With GGA-PBEsol, we obtain for MoVSi2 (space group Pmm2) a volume of 14 Å³/atom.
Calculations on Zn9AgNi2 (space group P4/mmm) with r²SCAN yield a volume of 13 Å³/atom.
Calculations on Sc3PS2 (space group Immm) with r²SCAN yield a volume of 18 Å³/atom.
With rVV10, we obtain for eulytite (Bi4Si3O12) a volume of 15 Å³/atom. When it is measured, the volume is 14.32 Å³/atom (diffraction).
With HSE, we obtain for AlLaSr2O5 (space group C2) a volume of 14 Å³/atom.
With r2SCAN+U, we obtain for V2TiO6 (space group C2/m) a volume of 13 Å³/atom.
Calculations on Rb2P3 (space group Fddd) with r2SCAN+rVV10 yield a volume of 31 Å³/atom. In experiments on Rb2P3 (Fmmm), the volume is 31.77 Å³/atom (diffraction).
With PET-OMat-S (machine-learned potential), we obtain for PbAlMn (space group P4/nmm) a volume of 20 Å³/atom.
Calculations on Zr2GeC MAX phase with GGA-PBEsol yield a volume of 16 Å³/atom.
With GGA-PBEsol, we obtain for GaInCu4Zr10 (space group Cmmm) a volume of 19 Å³/atom.
Calculations on V5P3 (space group P6_3/mcm) with r²SCAN yield a volume of 12 Å³/atom.
With r2SCAN+rVV10, we obtain for Bi2La3Se (space group P-3m1) a volume of 33 Å³/atom.
Calculations on AgSiBO4 (space group I-4) with r²SCAN yield a volume of 11 Å³/atom.
With r²SCAN, we obtain for NiPtGe (space group P4/nmm) a volume of 14 Å³/atom.
Calculations on CN (space group Pnnm) with PET-OMAD-S (machine-learned potential) yield a volume of 6 Å³/atom.
With r²SCAN, we obtain for TlPt4La (space group P6_3mc) a volume of 19 Å³/atom.
Calculations on ordered CdS0.75Se0.25 (space group I4/mmm) (-2% strain applied along the [100] axis) with r2SCAN-L yield a volume of 21 Å³/atom.
With r2SCAN+D3(BJ), we obtain for CuBC4N4 (space group P-43m) ((111) in-plane biaxial strain of -2.4%) a volume of 15 Å³/atom.
With PET-OMat-S (machine-learned potential), we obtain for Ag2BaSi2 (space group I4/mmm) ((110) in-plane biaxial strain of -1%) a volume of 22 Å³/atom.
With r²SCAN, we obtain for Cu2BaGeS4 (space group P3_121) a volume of 22 Å³/atom. In experiments on Cu2BaGeS4 (P31), the volume is 21.65 Å³/atom (diffraction).
Calculations on Bi2Al2Pt4Zr3Hf (space group C2) with PET-MAD-S 1.6 (machine-learned potential) yield a volume of 21 Å³/atom.
With LDA, we obtain for PbPd7 (space group Fm-3m) a volume of 15 Å³/atom.
Calculations on Ge2LaNbO6 (space group R3) with rVV10 yield a volume of 15 Å³/atom.
Calculations on GaNiPdHf (space group F-43m) with r2SCAN+rVV10 yield a volume of 15 Å³/atom.